How well do first-principles methods describe AgNbO3 (Pbcm)?

Band gap
- calculated, revPBE+D3: 1.80 eV
- calculated, LAK, on the r²SCAN structure: 2.25 eV
- calculated, r²SCAN+rVV10: 1.99 eV
- calculated, B3LYP, on the r²SCAN structure: 3.52 eV
- calculated, revTPSS: 1.62 eV
- calculated, G₀W₀@HSE06, on the r²SCAN structure: 3.61 eV
- calculated, HSE: 3.33 eV
- calculated, r²SCAN+D4: 2.04 eV
- calculated, BEEF-vdW: 2.19 eV
- calculated, G₀W₀@r²SCAN, on the r²SCAN structure: 3.30 eV
- calculated, vdW-DF3-opt2: 1.62 eV
- calculated, r²SCAN: 2.09 eV
- calculated, GGA-PBEsol: 1.57 eV
- calculated, r²SCAN+DMFT at 600 K, paramagnetic, on the r²SCAN structure: 2.30 eV
- expt.: 2.8 eV (polycrystal, UV-vis absorption)

Volume
- calculated, PBE+D3: 12.28 Å³/atom
- calculated, r²SCAN+D3: 12.1 Å³/atom
- calculated, revTPSS: 12.21 Å³/atom
- calculated, r²SCAN: 12.24 Å³/atom
- calculated, GGA-PBE: 12.62 Å³/atom
- calculated, PBE0: 12.25 Å³/atom
- calculated, HSE: 12.26 Å³/atom
- calculated, r²SCAN+D4: 12.13 Å³/atom
- calculated, revPBE+D3: 12.3 Å³/atom
- calculated, DFT-LDA: 11.6 Å³/atom
- calculated, BEEF-vdW: 12.88 Å³/atom
- calculated, optB86b-vdW: 12.24 Å³/atom
- calculated, GGA-PBEsol: 12 Å³/atom
- calculated, r²SCANh: 12.17 Å³/atom
- expt.: 12.15 Å³/atom (292 K, diffraction)